## In2CaSe4 (Cccm)
r²SCAN+rVV10 results
volume: 27 Å3/atom

## PtGe (P213)
MACE-MPA-0 (machine-learned potential) results
E_f: -0.3 eV atom⁻¹
lab value: PtGe (Pnma): formation enthalpy = -0.4705 eV/atom (direct synthesis calorimetry)

## CrK2Br4 (P4/mmm)
HSE06 hybrid DFT results
calculated lowest direct bandgap: 4.23 eV

## Y2Ba3H2O5 (Imm2)
r2SCAN meta-GGA results
G-modulus: 33.2 GPa
Young's modulus: 85.6 GPa
ν: 0.29
theoretical density: 5.01 g cm⁻³
hydrostatic bulk modulus: 65.1 GPa
A^U: 0.46

## ordered Ta0.5Nb0.5C (P4/mmm)
r2SCAN meta-GGA results
volume: 11 Å3/atom

## ZrInS2 (R3m)
r2SCAN meta-GGA results
reflection dip wavelength λ_dip: 630 nm
reflectance at the dip: 15 %

## Ag5Li (Pmmm)
r2SCAN meta-GGA results
softest optical mode frequency at q = 0 (negative if unstable): 37.56 cm⁻¹

## MgSnB2O6 (R-3)
r2SCAN meta-GGA results
G-modulus: 91 GPa
Young's modulus: 228 GPa